What is the electron affinity of platinum? It is 205 kJ/mol.

Tables give the electron affinity of tantalum as 32 kJ/mol.

In the gas phase, antimony has an electron affinity of 101 kJ/mol as a free atom.